- S2Se2Sn7Te3 (C2/m, no. 12): PET-OMAD-S (machine-learned potential) Voigt–Reuss–Hill shear modulus 23.58 GPa, Hill-averaged Young's modulus 60.60 GPa, Poisson's ratio (Hill) 0.285, vL (polycrystal) 3.557 km s⁻¹, aggregate shear-wave velocity VS 1.950 km s⁻¹, θD^el 214.5 K
- TiHfNiAu (P4mm), on the lattice of TiTaNiAu: LAK D(E) averaged from about 0.2 eV below to about 0.2 eV above EF 0.597 states/eV per atom, Fermi-surface average of vF 3.559 10⁵ m/s
- diopside (calcium magnesium disilicate) (C2/c, no. 15): r2SCAN with HSE06 band edges (remark: only lower bounds) p-type limit of EF − EV 1.16 eV, n-type Fermi-level limit below the conduction band edge 1.23 eV
- AlCa2Ge3Ir4 (P-4m2, no. 115): r2SCAN Drude plasma energy ħΩ_p 3.97 eV, RMS Fermi velocity 5.30 ×10⁵ m/s, ρ0λ product 17.2 ×10⁻¹⁶ Ω m², lowest plasma frequency ωp 2.93 eV, largest principal plasma frequency 4.40 eV, ρ × λ (best axis) 14.1 ×10⁻¹⁶ Ω m²
- double perovskite IrLa2NaO6, temp. 600 K: r2SCAN lattice thermal conductivity (kL) 1.7 W/mK, isotope-pure lattice thermal conductivity (LTC) 1.7 W/mK, phonon thermal conductivity κph in grains of size 100 nm 1.5 W/mK, phonon thermal diffusivity 0.59 mm²/s, constant-volume heat capacity 2.93 MJ/(m³ K), mode-heat-capacity-weighted average anharmonic linewidth as a percentage of frequency 5.9
- Ga3Hf3Sb3Zr7 (P-62m, no. 189): r2SCAN hafnium 5d occupation number per atom 3.1, occupied Hf 5d band centre relative to EF -1.97 eV, zirconium 4d occupation number per atom 3.1, occupied Zr 4d band centre relative to EF -1.82 eV, gallium 4s occupation number per atom 1.2, occupied Ga 4s band centre relative to EF -6.58 eV
- alpha-copper(I) gallium oxide, under uniaxial strain of +0.8% in the [0001] direction: HSE06 theoretical bandgap 2.39 eV; vs expt.: unstrained CuGaO2 (R-3m): band gap 2.55 eV (powder, optical absorption)
- LiBa3TaO6 (R-3c): r2SCAN formation energy relative to the convex hull 0.0 meV atom⁻¹, atomisation energy per atom 5.97 eV per atom, density 6.52 g cm⁻³, formation energy per atom including spin-orbit coupling -3.001 eV per atom
- Ag3P6Si3Sn2 (I-43m, no. 217), sulfur replacing phosphorus: r2SCAN with HSE06 band edges 0–0 transition energy for hole capture starting from charge state 0 0.31 eV, Franck–Condon relaxation energy on hole trapping by the 0 charge state 0.08 eV, emission maximum assuming radiative hole capture by a center of charge 0 0.23 eV, free-to-bound emission linewidth at 300 K (hole capture in charge state 0) 0.15 eV
- BaLiPt2Sn2 (P-3m1, no. 164): r2SCAN worst-axis ρ0λ 108 ×10⁻¹⁶ Ω m²
- F5SrTl (C2/c, no. 15), temp. 300 K: r2SCAN frequency below which phonons contribute 50% of κL 53 cm-1, frequency below which phonons contribute 90% of κL 255 cm-1
- Br6NaTlU (P-31c, no. 163): r2SCAN+U shifted to the HSE06 gap direct absorption onset at α = 1 μm⁻¹ 2.96 eV, theoretical onset–gap separation (E_onset − E_gap) 0.15 eV, direct absorption onset at α = 10 μm⁻¹ 4.54 eV, direct contribution to the absorption coefficient at 589 nm 0.00 per μm, limiting efficiency of a 0.5-micrometre-thick solar cell based on the direct absorption spectrum 3.0 %
- SrGa2O4 (P21): r2SCAN electron Fröhlich parameter αe 2.24, electron-polaron binding energy Eb 116 meV, electron polaron effective mass 0.58 m0, Fröhlich coupling constant α for holes 6.55, mean longitudinal optical phonon energy 50 meV
- GaO6SbZn2 (R3, no. 146): r2SCAN rms displacement of O along c at 298 K 0.080 Å, root mean square atomic displacement (O, ⊥ c, 298 K) 0.070 Å
- CsRbPdBr4 (Pmmm): r2SCAN+rVV10 electron DOS effective mass 1.7 m0, conduction-band effective DOS at 300 K 5.6e+19 cm⁻³, gap to the next-higher conduction band 3.74 eV, mh* 6.4 m0, mh* (DOS) 5.8 m0, effective density of states for holes at T = 300 K 3.5e+20 cm⁻³
- Cu5S4 (I-42m): r2SCAN modulus of rigidity (G) 29.4 GPa, modulus of elasticity 79.6 GPa, Poisson's coefficient ν 0.35, density 5.03 g cm⁻³, bulk modulus 90.1 GPa, A^U 0.26